Task: estimate the r²SCAN with spin–orbit coupling result for electrons in RbVO2(SeO4)·3H2O (P21).
Answer: Seebeck coefficient at 300 K (doping 1e+18 per cm³) -742 μV/K, Seebeck coefficient at 300 K (doping 1e+19 per cm³) -544 μV/K, Seebeck coefficient at 300 K (doping 1e+20 per cm³) -346 μV/K and Seebeck coefficient at 300 K (doping 1e+21 per cm³) -150 μV/K

Task: estimate the r²SCAN+rVV10 with HSE06 band edges result for a GaP(110) (F4̄3m)/AgAlTe₂(101) (I4̄2d) heterostructure.
Answer: valence offset (film less substrate) -0.134 eV and conduction offset (film less substrate) 0.117 eV

Q: What does hybrid DFT (HSE06) give for Cs2Te3 (Cmc21)?
A: The theoretical least direct gap is 1.35 eV, the theoretical band gap with spin-orbit coupling is 1.21 eV, the density is 4.53 g/cm³ and the energy above competing phases is -24 meV/atom.

Task: estimate the DFT (r2SCAN) result for Y₃Ga₃Ge₂ (Cmcm, no. 63).
Answer: absorption of a small sphere in water (400 to 700 nm) 13 μm²/μm³ and absorption of a small sphere in water (700 to 1350 nm) 5.7 μm²/μm³

Task: estimate the r²SCAN with HSE06 band edges result for a missing lanthanum atom (v_La) in LaInS₃ (Pnma, no. 62) (in the growth that favours it most) (remark: further charges may be stable).
Answer: formation energy with Fermi level in mid gap 0.93 eV

Q: What does DFT (r2SCAN) give for CaBi2O6 (P-31m) (+0.5% biaxial strain in the (0001) plane)?
A: The volume is 14.8 Å³/atom.

Task: estimate the r²SCAN+U+rVV10 result for Cs₄KMn₃Br₁₂ (Im3̄m, no. 229).
Answer: mean Bader basin volume (Cs) 39.0 Å³, mean Bader basin volume (K) 18.2 Å³, mean Bader basin volume (Mn) 11.8 Å³ and mean Bader basin volume (Br) 37.6 Å³

Q: What does DFT (r2SCAN) give for Ba2Pd2Cu15 (R-3m)?
A: The absorption of a small sphere in water (400 to 700 nm) is 20 μm²/μm³ and the absorption of a small sphere in water (700 to 1350 nm) is 5.1 μm²/μm³.

Q: What does DFT (r2SCAN) give for BaLu2O4 (Cmcm)?
A: The elastic constant (C44) is 82.1 GPa, the elastic constant (C55) is 48.6 GPa and the elastic constant (C66) is 62.2 GPa.

Task: estimate the DFT (r2SCAN) result for ZrPdSb (Pnma, no. 62).
Answer: volume 19.7 Å³/atom
In the lab, ZrPdSb (Pnma) shows a volume of 19.17 Å³/atom (diffraction).

Q: What does DFT (r2SCAN) give for Ca₃Si₉B₃₆C (R3m, no. 160)?
A: The electron density of states mass is 1.1 m_e, the effective density of conduction states at 300 K is 2.9e+19 per cm³, the distance to the next conduction band is 0.34 eV, the hole mass is 0.87 m_e, the hole density of states mass is 1.9 m_e and the effective density of valence states at 300 K is 6.7e+19 per cm³.

Task: estimate the DFT (r2SCAN) result for a (100) slab of Zr₃GeN (Cmcm, no. 63) (Zr₃GeN termination above Zr₃GeN).
Answer: outer atoms move out from slab middle (Ge) 0.14 Å and outer atoms move out from slab middle (N) -0.30 Å